Calculated properties

Crystal; Symmetry; System; Method; Remark; Result; lab value
BiSrO2Br; Cmcm, #63; at 600 K; DFT (r2SCAN); -; "κL along a in a single 100 nm grain 1.6 W/mK; b-axis lattice thermal conductivity of a single 100 nm grain 0.44 W/mK; single-grain lattice thermal conductivity κl (c axis, 100 nm grain) 2.5 W/mK"; -
CdSiS3; R-3; on the lattice of ZnSiS3; rVV10; -; lowest zone-center optical phonon frequency (negative if imaginary) 55.65 cm⁻¹; -
1T-SiTe2; P-3m1; on the lattice of AsTe2; DFT-PBEsol; -; "electronic density of states near the Fermi level (within about 0.2 eV) 0.575 states/eV per atom; Drude plasma energy ħω_p averaged over directions 6.683 eV; unscreened plasma energy in the basal plane 6.232 eV; Drude plasma frequency for light polarized along c 7.504 eV; (ρλ)_avg over directions 10.18 10⁻¹⁶ Ω m²; ab-plane ρ × λ 11.52 10⁻¹⁶ Ω m²"; -
YSc2Rh; Pnma; -; DFT (r2SCAN); -; "Curie temperature 24 K; MFA critical temperature Tc 28 K; Weiss temperature θW 28 K; energy span of the magnon dispersion 78 meV"; -
Pt2Rh2Ti3; C2/m, #12; -; DFT (r2SCAN); -; "absorption cross section per unit volume of a small sphere in water from 400 to 700 nm 8.3 μm²/μm³; absorption cross section per unit volume of a small sphere in water from 700 to 1350 nm 3.9 μm²/μm³"; -
HgMg3S3Te; Pmm2, #25; -; DFT (r2SCAN); -; enthalpy of formation -1.18 eV atom⁻¹; -
LaCa2Ba; P4/mmm, #123; -; DFT (r2SCAN); -; "Ba 5d PDOS at EF (states/eV/Ba atom) 1.00; Ca 3d PDOS at EF (states/eV/Ca atom) 0.36; La 5d PDOS at EF (states/eV/La atom) 1.42; La 4f PDOS at EF (states/eV/La atom) 0.081"; -
a-In19Ge38Se43; -; -; r²SCAN+rVV10; "a learned potential made the glass; its conductivities tend to be high"; "Cahill–Pohl κ_min at room temperature 0.41 W/mK; high-temperature minimum thermal conductivity (Cahill model) 0.42 W/mK; longitudinal acoustic velocity 3.17 km/s; shear-wave velocity VS 1.73 km/s"; -
orthorhombic thallous nitrate; -; -; r²SCAN shifted to the HSE06 gap; -; "lowest photon energy with direct absorption coefficient α_dir ≥ 1 μm⁻¹ 4.66 eV; calculated energy difference ΔE (absorption onset minus band gap) 0.11 eV; lowest photon energy with direct absorption coefficient α_dir ≥ 10 μm⁻¹ 4.85 eV; α_dir(589 nm) 0.00 per μm; ideal solar cell efficiency for a 0.5 μm thick absorber with direct absorption only 0.0 %"; -
Sn2Ga3RuSc3; P-62m, #189; -; DFT (r2SCAN); -; "modulus of the ruthenium nuclear quadrupole coupling e²Qq/h 17.8 MHz; Ru NQR frequency ν_NQR (highest line) 5.34 MHz; Ga-site Vzz -11.3 ×10²¹ V/m²; Ga-site field-gradient asymmetry parameter 0.07; modulus of the gallium nuclear quadrupole coupling e²Qq/h 46.7 MHz; Ga NQR frequency ν_NQR (highest line) 23.3 MHz"; -
Mg3Cu4Sn; I4/mmm; -; DFT (LDA); -; volume per atom 15.0 A^3/atom; -
TaP (tantalum phosphide); I41md, #109; +1% uniaxial strain along [001]; DFT (r2SCAN); -; "unit-cell edge length a 3.313 angstrom; c-axis lattice parameter 11.53 angstrom; crystal density 11.12 g/cm³; mean nearest-neighbour (NN) spacing 2.533 angstrom; smallest first-neighbour distance of tantalum 2.533 angstrom; d_max from Ta to its first coordination shell 2.534 angstrom"; "unstrained TaP (I41md): a = 3.318, c = 11.339 Å (295 K, powder X-ray diffraction); unstrained TaP (NbAs type, I41md): density = 10.9 g/cm³"
Sc2NiAg; P4/mmm; -; DFT-PBEsol; -; volume per atom 17.3 A^3/atom; -
Mg3CdO4; Pmm2; -; TASK; -; calculated min. direct gap 3.865 eV; -
SiC (silicon carbide); P3m1, #156; p-type carriers; HSE06+SOC; -; "S (600 K, doping 1e+18 cm⁻³) 682 uV/K; S (600 K, doping 1e+19 cm⁻³) 484 uV/K; S (600 K, doping 1e+20 cm⁻³) 289 uV/K"; -
In3Rh2La3; C2/m, #12; -; DFT-PBEsol; without LO-TO splitting; highest optical phonon frequency at Γ 204 cm⁻¹; -
CaCeReH6; F-43m; -; DFT (r2SCAN); -; "Ca-site Vzz 0.00 ×10²¹ V/m²; Ce-site Vzz 0.00 ×10²¹ V/m²; Re-site Vzz 0.00 ×10²¹ V/m²; H-site Vzz 0.86 ×10²¹ V/m²; H-site field-gradient asymmetry parameter 0.14; modulus of the hydrogen nuclear quadrupole coupling e²Qq/h 0.060 MHz"; -
La2ZnCdSi2; Imm2; 1 + 1 superlattice; DFT-PBEsol; -; enthalpy of formation -0.58 eV atom⁻¹; -
Zr4AuAlN2; P-6m2; -; DFT (r2SCAN); -; "electron occupation of the 4d subshell per zirconium atom 2.8; centroid of the occupied Zr 4d PDOS (EF = 0) -2.66 eV; electron occupation of the 5d subshell per gold atom 9.5; centroid of the occupied Au 5d PDOS (EF = 0) -4.61 eV; electron occupation of the 3p subshell per aluminum atom 2.2; centroid of the occupied Al 3p PDOS (EF = 0) -2.25 eV"; -
NbYCa2O6; P21/c, #14; negative charge carriers (e⁻); r²SCAN+SOC; -; "S (600 K, doping 1e+18 cm⁻³) -712 uV/K; S (600 K, doping 1e+19 cm⁻³) -515 uV/K; S (600 K, doping 1e+20 cm⁻³) -326 uV/K; S (600 K, doping 1e+21 cm⁻³) -164 uV/K"; -
thortveitite-type magnesium pyroarsenate; -; +1% uniaxial strain along [010]; HSE06+BSE; -; "Eb (lowest direct exciton) 0.760 eV; excitation energy of the lowest-lying bright excitonic state 4.609 eV; threshold energy for strong absorption (10 per micrometer) 4.483 eV; reflectance at 589 nm 8.651 %; optical constant n at 589 nm 1.833"; -
WNiRa2O6; Fm-3m, #225; -; r²SCAN+U; -; average electron effective mass 2.00 m_e; -
CaCuSiO4·H2O; P21/c; -; r²SCAN+U; -; "average Bader volume of Ca 11.6 Å3; average Bader volume of Cu 12.9 Å3; average Bader volume of H 1.5 Å3; average Bader volume of Si 2.8 Å3; average Bader volume of O 15.0 Å3"; -
Rh4PdPt4; I4/mmm; -; DFT (r2SCAN); -; "stiffness coefficient c11 376 GPa; stiffness coefficient c12 123 GPa; stiffness coefficient c13 190 GPa; stiffness coefficient c33 331 GPa; stiffness coefficient c44 133 GPa; stiffness coefficient c66 69.8 GPa"; -